Formula; Space group; System; Theory; Remark; Result; experiment
ScZnAlC2; #115; at 8 GPa; DFT-PBEsol; -; lowest optical phonon frequency at Γ (imaginary shown as negative) 101.7 cm^-1; -
Re2AlB2; Cmmm; -; DFT (LDA); -; "cell parameter a 3.023 Å; b-axis length 11.50 Å; cell parameter along the c axis 3.002 Å"; -
Li5TiN3; #12; -; DFT (r2SCAN); -; formation enthalpy -0.96 eV/atom; -
WS2 doped to 10^19.47 cm⁻³ with tantalum and grown at 750 °C with the anion chemical potential a fraction 0.6 of the way from the anion-poor to the anion-rich limit; -; -; HSE06 defect energies with mass action; -; "common logarithm of the number of holes per cubic centimeter 18.23; supersaturation Δμ -0.620 eV"; -
MgPbO3; #161; -; DFT-PBE; doubtful; εs 15.9; -
silicon grown at 800 °C with boron and tin doping concentrations of 10^18.65 and 10^19.1 cm⁻³; -; -; r²SCAN; -; "common logarithm of the number of holes per cubic centimeter 18.65; log10 of the solubility limit in cm⁻³ 19.39; supersaturation Δμ -0.0661 eV"; -
cubic potassium tantalate; -; -; r²SCAN+rVV10; -; cell volume per atom 12.6 Å^3/atom; volume = 12.69 Å³/atom (298 K, diffraction)
CuMnVO6; #11; -; r²SCAN+U; -; "density 4.12 g/cm^3; E_compound − E_competing phases 143 meV/atom"; -
MgZnSSe; #156; -; MS2; -; cell volume per atom 22.8 Å^3/atom; -
TaBO4; Pmmn; -; hybrid DFT (HSE06); -; net spin moment 0.00 Bohr magnetons per atom; -
Sr2MnAlO5; Pnma; -; r²SCAN+U; -; cell volume per atom 13.1 Å^3/atom; -
ordered Ga0.25Al0.75N; #156; +1.5% biaxial strain in the (0001) plane; revPBE+D3(BJ); -; direction-averaged hole mass mh (harmonic mean) 0.646 m₀; -
aluminum; #139; -; DFT (r2SCAN); -; D(E) averaged from about 0.4 eV below to about 0.4 eV above EF 0.355 states/eV per atom; -
LiCoAs; P4/nmm; -; DFT-PBEsol; doubtful: it includes the strain energy of another functional's geometry; formation enthalpy -0.51 eV/atom; -
Ba3Mn4Pd2As6; #139; -; DFT (r2SCAN); -; "largest atomic magnetic moment 3.97 μB; Js 0.00 T; absolute spin polarisation at the Fermi level 0.0 %; magnetic energy difference ΔE = E_other − EFM (lowest-energy other order) -405 meV per magnetic atom"; -
cubic zinc telluride; -; +1% uniaxial strain along [111]; GLLB-SC; -; me* 0.10 m₀; unstrained ZnTe (F-43m): electron mass = 0.12 m_e (weighted average over directions)